Computed values

rev-vdW-DF2 gives Cl6FrTa (C2/c) a volume of 29.3 Å³/atom.
SevenNet-0 (machine-learned potential) gives AgCoCu6 (P4/mmm) (-3% (001) biaxial strain) a volume of 12.4 Å³/atom.
PET-OMAD-S+D3(BJ) (machine-learned potential) gives ordered Mg0.5Cd0.5Te (P-4m2) a volume of 32.5 Å³/atom.
DFT-PBE predicts that Li2Ce2Cu8Al7 (C2/m) has a volume of 15.6 Å³/atom.
PET-OMat-S (machine-learned potential) gives ordered PdGe0.5Si0.5 (P4/mmm) a volume of 15.4 Å³/atom.
DFT-r2SCAN gives TiMnRh2 (Fm-3m) a volume of 14.3 Å³/atom.
Measurements on Ba2ZrO4 (I4/mmm) find a volume of 17.16 Å³/atom (diffraction). DFT-r2SCAN gives Ruddlesden-Popper Ba2ZrO4 (I4/mmm) a volume of 16.9 Å³/atom.
PW91 gives Cu2PtW (P4/mmm) a volume of 14.2 Å³/atom.
Measurements on unstrained VB2 (P6/mmm) find a volume of 7.93 Å³/atom (295 K, diffraction). DFT-PBEsol gives AlB2-type vanadium diboride (P6/mmm) (-0.75% strain applied along the [11-20] axis) a volume of 7.6 Å³/atom.
Experimentally, BaRhO3 (P63/mmc) has a volume of 13.78 Å³/atom (diffraction). DFT-r2SCAN gives BaRhO3 (barium rhodate) (Pm-3m) a volume of 13.0 Å³/atom.
In the lab, GeO2 (P42/mnm) shows a volume of 9.26 Å³/atom (diffraction). DFT (LDA) gives fluorite-type germanium oxide a volume of 8.8 Å³/atom.
r2SCAN+rVV10 gives CsGeF3 (R3m) a volume of 20.3 Å³/atom.
In experiments on VMoO5 (P4/n), the volume is 13.30 Å³/atom (diffraction). r2SCAN+U+rVV10 gives VMoO5 (vanadyl molybdate) (P4/n) a volume of 12.6 Å³/atom.
DFT-r2SCAN predicts that AgF3Mg (R-3c) has a volume of 11.9 Å³/atom.
In the lab, unstrained BN (F-43m) shows a volume of 5.91 Å³/atom (diffraction). PBE+D3(BJ) gives c-boron nitride (-3% (001) biaxial strain) a volume of 5.6 Å³/atom.
Measurements on Lu2WO6 (P2/c) find a volume of 11.96 Å³/atom (300 K, diffraction). DFT-PBE predicts that Lu2WO6 (P42/mnm) has a volume of 13.3 Å³/atom.